With r2SCAN with spin-orbit coupling, we obtain for Ca2AgAuAs2 (space group Pmmn) an E_inv (r2SCAN, negative for inverted bands) of -0.42 eV. With RPA@r2SCAN, we obtain for half-Heusler HfIrSb a formation enthalpy of -1.0 eV/atom. With r2SCAN meta-GGA, we obtain for Sr2Mg3Pd2 (space group C2/m) an electron–phonon coupling constant λ of 0.27, a share of the total EPC constant due to the three lowest-frequency phonon branches of 31 %, a SC transition temperature (Tc) of 0.00 K, a Tc (anisotropic) of 0.00 K, a Sommerfeld constant γ including the electron-phonon factor (1 + λ) of 11 mJ/(K² mol of formula units) and a total DOS at the Fermi level (both spins) of 0.53 per eV per atom. Experiment gives NaGaO2 (Pna21) a volume of 13.12 Å³/atom (diffraction). With MACE-MPA-0 (machine-learned potential), we obtain for NaGaO2 (space group R-3m) a volume per atom of 13 Å3/atom. With r2SCAN+U, we obtain for Mg14FeVO16 (space group P4/mmm) a volume per atom of 9 Å3/atom. Calculations on Ca(001) on Ta2C(01−12) (anti-CdI2 structure) with r2SCAN+rVV10 yield an interface separation energy of 1.99 J/m^2, a Wad (capped at 2γ_metal) of 1.10 J/m^2, a contact angle (CA) of 0 deg and a separation between the metal and substrate slabs of 2.05 Å. Calculations on Fe2B3 (space group P63/mmc) with r2SCAN meta-GGA yield an unscreened intraband plasma energy of 3.23 eV, a lowest volume plasmon energy Ep of 11.47 eV, a solar absorptance of an opaque sample of 52 %, a daylight transmission at 10 nm thickness of 24 % and a mean imaginary dielectric constant ε₂ due to interband transitions at wavelengths of 800 to 2500 nm of 21. Calculations on Ni2In2O5 (space group P-1) with r2SCAN+U yield a volume per atom of 11 Å3/atom. With r2SCAN+rVV10, we obtain for K2CaGeCl6 (space group R3) a main component Vzz of the EFG tensor at Ca of 0.57 ×10²¹ V/m², a ηQ(Ca) of 0.00, a magnitude of the Ca quadrupole coupling constant of 0.563 MHz, a maximum calcium nuclear quadrupole resonance (NQR) frequency of 0.121 MHz, a main component Vzz of the EFG tensor at Ge of 0.41 ×10²¹ V/m² and a ηQ(Ge) of 0.00. With PET-OMat-S (machine-learned potential), we obtain for Fe4NiGa2 (space group R-3m) (+1.5% biaxial strain in the (0001) plane, other dimensions held) an E_strain of 6.002 meV atom⁻¹ and a ⟨σ∥⟩ (tension positive) of 5.096 GPa. Calculations on BaTe4O9 (space group C2/c) with HSE06 hybrid DFT (remark: of the electrons alone, at long wavelengths) yield a refractive index of 1.94 and an optical birefringence of 0.181. Calculations on C8H14CoO12 (space group P-1) with r2SCAN+U+rVV10 shifted to the HSE06 gap yield an energy at which direct absorption first reaches 1 per micrometre of 3.19 eV, a calculated optical absorption onset relative to Eg of 0.05 eV, an energy at which direct absorption first reaches 10 per micrometre of 4.61 eV, a coefficient of direct absorption for 589 nm light of 0.00 per μm and an ideal solar cell efficiency for a 0.5 μm thick absorber with direct absorption only of 2.3 %. Calculations on BaCrF6 (space group C2/m) with r2SCAN+U yield an absolute difference between majority- and minority-spin VBM energies of 1.25 eV and a conduction band edge splitting ΔEc between spin channels of 1.50 eV. Calculations on NiPd6In (space group P4/mmm) with r2SCAN meta-GGA yield a distance between the nearest nickel and palladium atoms of 2.70 Å, a shortest Pd–Pd bond length of 2.70 Å and a distance between the nearest palladium and indium atoms of 2.78 Å. Calculations on boron incorporated on the germanium sublattice in Ga2GeTe (space group I-42d) with HSE06 hybrid DFT yield an acceptor level (0/-1) above Ev of 0.01 eV and an acceptor level (0/-1) below Ec of 1.12 eV. With r2SCAN meta-GGA, we obtain for YSiF7 (space group P21) (for T = 300 K) a κL along a of 2.3 W m⁻¹ K⁻¹, a b-direction phonon thermal conductivity kph of 3.1 W m⁻¹ K⁻¹ and a c-axis phonon thermal conductivity kph of 1.8 W m⁻¹ K⁻¹.